{"formula": "rock-salt ZnO", "sg": "No. 225", "measured": "ZnO (Fm-3m): linear thermal expansion coefficient 15.9 10⁻⁶/K (nanostructure, 298 K, X-ray powder diffraction); ZnO (hexagonal, P63mc): heat capacity 40.2 J/(mol K) (single crystal); ZnO (wurtzite, P63mc): standard entropy 43.9 J/(mol K); ZnO (zincite, P63mc): Grüneisen parameter 0.814 (298 K)", "xc": "DFT (LDA)", "directionally averaged linear coefficient of thermal expansion (CTE) at 300 K [×10⁻⁶ K⁻¹]": 12.51, "Grüneisen coefficient at a temperature of 300 K": 2.082, "isobaric heat capacity at 300 K [J/(mol K)]": 43.58, "entropy S at T = 298.15 K [J/(mol K)]": 46.42}
{"formula": "CoOs3Al4 intermetallic", "sg": "No. 229", "xc": "DFT-PBEsol", "directionally averaged linear coefficient of thermal expansion (CTE) at 300 K [×10⁻⁶ K⁻¹]": 7.570, "Grüneisen coefficient at a temperature of 300 K": 1.874, "isobaric heat capacity at 300 K [J/(mol K)]": 182.80, "entropy S at T = 298.15 K [J/(mol K)]": 212.72}
{"formula": "face-centered cubic Hf", "measured": "Hf (P63/mmc): Grüneisen parameter 1, heat capacity 25.7 J/(mol K) (298.15 K, evaluated compilation); Hf (hcp, P63/mmc): linear thermal expansion coefficient 6 10⁻⁶/K (273 to 373 K), standard entropy 43.56 J/(mol K) (298.15 K)", "xc": "DFT-PBEsol", "directionally averaged linear coefficient of thermal expansion (CTE) at 300 K [×10⁻⁶ K⁻¹]": 7.609, "Grüneisen coefficient at a temperature of 300 K": 1.258, "isobaric heat capacity at 300 K [J/(mol K)]": 25.77, "entropy S at T = 298.15 K [J/(mol K)]": 48.41}
{"formula": "NaI", "sg": "Fm-3m", "measured": "linear thermal expansion coefficient 48 10⁻⁶/K (NaCl type), Grüneisen parameter 1.71 (high-temperature limit, thermal expansion data), heat capacity 52.1 J/(mol K) (298 K), standard entropy 98.53 J/(mol K) (298 K)", "xc": "DFT-PBE", "directionally averaged linear coefficient of thermal expansion (CTE) at 300 K [×10⁻⁶ K⁻¹]": 46.48, "Grüneisen coefficient at a temperature of 300 K": 1.808, "isobaric heat capacity at 300 K [J/(mol K)]": 52.82, "entropy S at T = 298.15 K [J/(mol K)]": 101.18}
{"formula": "Al4AsN3", "sg": "No. 215", "xc": "DFT-PBEsol", "directionally averaged linear coefficient of thermal expansion (CTE) at 300 K [×10⁻⁶ K⁻¹]": 4.411, "Grüneisen coefficient at a temperature of 300 K": 0.828, "isobaric heat capacity at 300 K [J/(mol K)]": 148.08, "entropy S at T = 298.15 K [J/(mol K)]": 126.80}
{"formula": "rock-salt MgO", "measured": "linear thermal expansion coefficient 11.2 10⁻⁶/K (powder, 300 K, X-ray diffraction), Grüneisen parameter 1.6, heat capacity 37.11 J/(mol K) (298 K), standard entropy 6.4 cal/(mol K) (298 K, low-temperature heat capacity)", "xc": "DFT-PBEsol", "directionally averaged linear coefficient of thermal expansion (CTE) at 300 K [×10⁻⁶ K⁻¹]": 10.73, "Grüneisen coefficient at a temperature of 300 K": 1.571, "isobaric heat capacity at 300 K [J/(mol K)]": 37.68, "entropy S at T = 298.15 K [J/(mol K)]": 27.38}
{"formula": "aluminum gallium antimonide AlGa3Sb4", "sg": "No. 215", "xc": "PET-OMAD-S (machine-learned potential)", "directionally averaged linear coefficient of thermal expansion (CTE) at 300 K [×10⁻⁶ K⁻¹]": 6.223, "Grüneisen coefficient at a temperature of 300 K": 0.662, "isobaric heat capacity at 300 K [J/(mol K)]": 189.28, "entropy S at T = 298.15 K [J/(mol K)]": 301.04}
{"formula": "rock-salt LiCl", "sg": "No. 225", "measured": "linear thermal expansion coefficient 43.8 10⁻⁶/K (300 K), Grüneisen parameter 1.82, heat capacity 47.99 J/(mol K) (298 K), standard entropy 59.3 J/(mol K) (cubic, 298 K)", "xc": "DFT-PBEsol", "directionally averaged linear coefficient of thermal expansion (CTE) at 300 K [×10⁻⁶ K⁻¹]": 41.69, "Grüneisen coefficient at a temperature of 300 K": 1.873, "isobaric heat capacity at 300 K [J/(mol K)]": 49.12, "entropy S at T = 298.15 K [J/(mol K)]": 57.76}
{"formula": "ZrV2B6", "sg": "R-3m", "xc": "DFT-PBEsol", "directionally averaged linear coefficient of thermal expansion (CTE) at 300 K [×10⁻⁶ K⁻¹]": 5.772, "Grüneisen coefficient at a temperature of 300 K": 1.516, "isobaric heat capacity at 300 K [J/(mol K)]": 143.28, "entropy S at T = 298.15 K [J/(mol K)]": 104.31}
{"formula": "L12 Al3Zr", "sg": "No. 221", "measured": "Al3Zr (tetragonal, I4/mmm): linear thermal expansion coefficient 12.1 10⁻⁶/K", "xc": "DFT-PBEsol", "directionally averaged linear coefficient of thermal expansion (CTE) at 300 K [×10⁻⁶ K⁻¹]": 11.29, "Grüneisen coefficient at a temperature of 300 K": 1.658, "isobaric heat capacity at 300 K [J/(mol K)]": 92.24, "entropy S at T = 298.15 K [J/(mol K)]": 100.32}
{"formula": "tantalum phosphide TaP", "sg": "No. 109", "xc": "DFT-PBEsol", "directionally averaged linear coefficient of thermal expansion (CTE) at 300 K [×10⁻⁶ K⁻¹]": 4.967, "Grüneisen coefficient at a temperature of 300 K": 1.414, "isobaric heat capacity at 300 K [J/(mol K)]": 43.32, "entropy S at T = 298.15 K [J/(mol K)]": 48.38}
{"formula": "Zn4SeO3", "sg": "No. 215", "xc": "DFT-PBEsol", "directionally averaged linear coefficient of thermal expansion (CTE) at 300 K [×10⁻⁶ K⁻¹]": 6.134, "Grüneisen coefficient at a temperature of 300 K": 0.828, "isobaric heat capacity at 300 K [J/(mol K)]": 172.96, "entropy S at T = 298.15 K [J/(mol K)]": 213.84}
{"formula": "CrW", "sg": "Pm-3m", "xc": "PET-OMAD-S (machine-learned potential)", "directionally averaged linear coefficient of thermal expansion (CTE) at 300 K [×10⁻⁶ K⁻¹]": 6.255, "Grüneisen coefficient at a temperature of 300 K": 1.822, "isobaric heat capacity at 300 K [J/(mol K)]": 46.16, "entropy S at T = 298.15 K [J/(mol K)]": 56.24}
{"formula": "B1 CaSe", "measured": "heat capacity 48.1 J/(mol K) (B1, 298.15 K), standard entropy 69.1 J/(mol K) (298 K)", "xc": "DFT-PBEsol", "directionally averaged linear coefficient of thermal expansion (CTE) at 300 K [×10⁻⁶ K⁻¹]": 14.67, "Grüneisen coefficient at a temperature of 300 K": 1.470, "isobaric heat capacity at 300 K [J/(mol K)]": 48.48, "entropy S at T = 298.15 K [J/(mol K)]": 69.80}
{"formula": "hafnium tantalum carbide HfTa3C4", "sg": "No. 221", "xc": "DFT-PBEsol", "directionally averaged linear coefficient of thermal expansion (CTE) at 300 K [×10⁻⁶ K⁻¹]": 5.178, "Grüneisen coefficient at a temperature of 300 K": 1.842, "isobaric heat capacity at 300 K [J/(mol K)]": 148.96, "entropy S at T = 298.15 K [J/(mol K)]": 158.24}
{"formula": "KF", "sg": "Fm-3m", "measured": "linear thermal expansion coefficient 30 10⁻⁶/K, Grüneisen parameter 1.48 (expansion), heat capacity 49 J/(mol K) (300 K), standard entropy 66.57 J/(mol K) (298 K)", "xc": "DFT-PBEsol", "directionally averaged linear coefficient of thermal expansion (CTE) at 300 K [×10⁻⁶ K⁻¹]": 32.60, "Grüneisen coefficient at a temperature of 300 K": 1.587, "isobaric heat capacity at 300 K [J/(mol K)]": 49.40, "entropy S at T = 298.15 K [J/(mol K)]": 66.48}
{"formula": "B1 CsH", "measured": "heat capacity 40.6 J/(mol K) (298 K)", "xc": "DFT (LDA)", "remark": "doubtful", "directionally averaged linear coefficient of thermal expansion (CTE) at 300 K [×10⁻⁶ K⁻¹]": 22.66, "Grüneisen coefficient at a temperature of 300 K": 0.718, "isobaric heat capacity at 300 K [J/(mol K)]": 39.24, "entropy S at T = 298.15 K [J/(mol K)]": 70.60}
{"formula": "B2 RuTi", "xc": "DFT-PBEsol", "directionally averaged linear coefficient of thermal expansion (CTE) at 300 K [×10⁻⁶ K⁻¹]": 6.397, "Grüneisen coefficient at a temperature of 300 K": 1.673, "isobaric heat capacity at 300 K [J/(mol K)]": 46.14, "entropy S at T = 298.15 K [J/(mol K)]": 52.34}
{"formula": "rock-salt HfN", "measured": "linear thermal expansion coefficient 6.9 10⁻⁶/K (293 to 1373 K, porosity 3.1%), heat capacity 40.4 J/(mol K), standard entropy 45.2 J/(mol K) (cubic, 298 K)", "xc": "DFT-PBE", "directionally averaged linear coefficient of thermal expansion (CTE) at 300 K [×10⁻⁶ K⁻¹]": 6.785, "Grüneisen coefficient at a temperature of 300 K": 1.923, "isobaric heat capacity at 300 K [J/(mol K)]": 40.90, "entropy S at T = 298.15 K [J/(mol K)]": 46.14}
{"formula": "CsCl-type RuSi", "sg": "Pm-3m", "xc": "DFT-PBEsol", "directionally averaged linear coefficient of thermal expansion (CTE) at 300 K [×10⁻⁶ K⁻¹]": 7.941, "Grüneisen coefficient at a temperature of 300 K": 2.248, "isobaric heat capacity at 300 K [J/(mol K)]": 44.76, "entropy S at T = 298.15 K [J/(mol K)]": 46.92}
{"formula": "zirconium titanium carbide ZrTiC2", "sg": "No. 123", "xc": "DFT-PBEsol", "directionally averaged linear coefficient of thermal expansion (CTE) at 300 K [×10⁻⁶ K⁻¹]": 6.247, "Grüneisen coefficient at a temperature of 300 K": 1.709, "isobaric heat capacity at 300 K [J/(mol K)]": 74.04, "entropy S at T = 298.15 K [J/(mol K)]": 60.12}
{"formula": "NaCl-type SrO", "measured": "linear thermal expansion coefficient 13.7 10⁻⁶/K (NaCl type, 273 to 573 K), Grüneisen parameter 1.68 (rock-salt, thermodynamic, from thermal expansion, compressibility and specific heat), heat capacity 45.41 J/(mol K) (298.15 K), standard entropy 54.9 J/(mol K) (298 K)", "xc": "PET-OMAD-S (machine-learned potential)", "directionally averaged linear coefficient of thermal expansion (CTE) at 300 K [×10⁻⁶ K⁻¹]": 12.77, "Grüneisen coefficient at a temperature of 300 K": 1.515, "isobaric heat capacity at 300 K [J/(mol K)]": 45.98, "entropy S at T = 298.15 K [J/(mol K)]": 56.48}
{"formula": "rock-salt LaP", "sg": "No. 225", "case": "at 8 gigapascals", "measured": "LaP (Fm-3m) at ambient pressure: heat capacity 44.36 J/(mol K) (single crystal, 300 K, relaxation calorimetry)", "xc": "PET-OMAD-S (machine-learned potential)", "directionally averaged linear coefficient of thermal expansion (CTE) at 300 K [×10⁻⁶ K⁻¹]": 14.97, "Grüneisen coefficient at a temperature of 300 K": 2.624, "isobaric heat capacity at 300 K [J/(mol K)]": 48.90, "entropy S at T = 298.15 K [J/(mol K)]": 69.96}
{"formula": "half-Heusler NiMgSb", "xc": "PET-OMAD-S (machine-learned potential)", "directionally averaged linear coefficient of thermal expansion (CTE) at 300 K [×10⁻⁶ K⁻¹]": 13.76, "Grüneisen coefficient at a temperature of 300 K": 1.706, "isobaric heat capacity at 300 K [J/(mol K)]": 71.37, "entropy S at T = 298.15 K [J/(mol K)]": 94.29}
{"formula": "calcium cadmium oxide Ca3CdO4", "sg": "No. 221", "xc": "PET-OMAD-S (machine-learned potential)", "directionally averaged linear coefficient of thermal expansion (CTE) at 300 K [×10⁻⁶ K⁻¹]": 12.72, "Grüneisen coefficient at a temperature of 300 K": 1.654, "isobaric heat capacity at 300 K [J/(mol K)]": 175.44, "entropy S at T = 298.15 K [J/(mol K)]": 183.36}
{"formula": "B2 TiOs", "sg": "Pm-3m", "xc": "PET-OMAD-S (machine-learned potential)", "directionally averaged linear coefficient of thermal expansion (CTE) at 300 K [×10⁻⁶ K⁻¹]": 7.004, "Grüneisen coefficient at a temperature of 300 K": 1.853, "isobaric heat capacity at 300 K [J/(mol K)]": 46.34, "entropy S at T = 298.15 K [J/(mol K)]": 57.40}
{"formula": "NbW intermetallic", "sg": "No. 221", "xc": "PET-OMAD-S (machine-learned potential)", "directionally averaged linear coefficient of thermal expansion (CTE) at 300 K [×10⁻⁶ K⁻¹]": 6.362, "Grüneisen coefficient at a temperature of 300 K": 1.742, "isobaric heat capacity at 300 K [J/(mol K)]": 47.70, "entropy S at T = 298.15 K [J/(mol K)]": 66.86}
{"formula": "B2 CdSc", "xc": "DFT-PBEsol", "directionally averaged linear coefficient of thermal expansion (CTE) at 300 K [×10⁻⁶ K⁻¹]": 12.49, "Grüneisen coefficient at a temperature of 300 K": 1.481, "isobaric heat capacity at 300 K [J/(mol K)]": 50.20, "entropy S at T = 298.15 K [J/(mol K)]": 80.56}
{"formula": "V", "sg": "No. 229", "case": "at 3 gigapascals", "measured": "V (Im-3m) at ambient pressure: Grüneisen parameter 1.36 (298 K, heat capacity taken from Debye model, expansion and bulk modulus), heat capacity 24.9 J/(mol K) (298.15 K, evaluated compilation); V (bcc, Im-3m) at ambient pressure: linear thermal expansion coefficient 8.4 10⁻⁶/K (273 to 373 K), standard entropy 28.91 J/(mol K) (298.15 K)", "xc": "DFT-PBEsol", "directionally averaged linear coefficient of thermal expansion (CTE) at 300 K [×10⁻⁶ K⁻¹]": 7.480, "Grüneisen coefficient at a temperature of 300 K": 1.493, "isobaric heat capacity at 300 K [J/(mol K)]": 24.45, "entropy S at T = 298.15 K [J/(mol K)]": 29.44}
{"formula": "sylvite (KCl)", "measured": "linear thermal expansion coefficient 37 10⁻⁶/K (300 K), Grüneisen parameter 1.45 (295 K, quoted experimental value), heat capacity 51.3 J/(mol K) (298 K), standard entropy 82.6 J/(mol K) (298.15 K, evaluated compilation)", "xc": "PET-OMAD-S (machine-learned potential)", "directionally averaged linear coefficient of thermal expansion (CTE) at 300 K [×10⁻⁶ K⁻¹]": 40.09, "Grüneisen coefficient at a temperature of 300 K": 1.630, "isobaric heat capacity at 300 K [J/(mol K)]": 51.48, "entropy S at T = 298.15 K [J/(mol K)]": 84.18}
{"formula": "CsCl-type AlNi", "measured": "linear thermal expansion coefficient 14.8 10⁻⁶/K (mean up to 800 C), heat capacity 45.9 J/(mol K) (300 K), standard entropy 12.93 cal/(mol K) (CsCl type, 298 K)", "xc": "DFT (LDA)", "directionally averaged linear coefficient of thermal expansion (CTE) at 300 K [×10⁻⁶ K⁻¹]": 11.48, "Grüneisen coefficient at a temperature of 300 K": 1.958, "isobaric heat capacity at 300 K [J/(mol K)]": 45.68, "entropy S at T = 298.15 K [J/(mol K)]": 50.58}
{"formula": "CuPd3", "sg": "Pm-3m", "xc": "DFT-PBEsol", "directionally averaged linear coefficient of thermal expansion (CTE) at 300 K [×10⁻⁶ K⁻¹]": 11.02, "Grüneisen coefficient at a temperature of 300 K": 2.201, "isobaric heat capacity at 300 K [J/(mol K)]": 99.60, "entropy S at T = 298.15 K [J/(mol K)]": 137.80}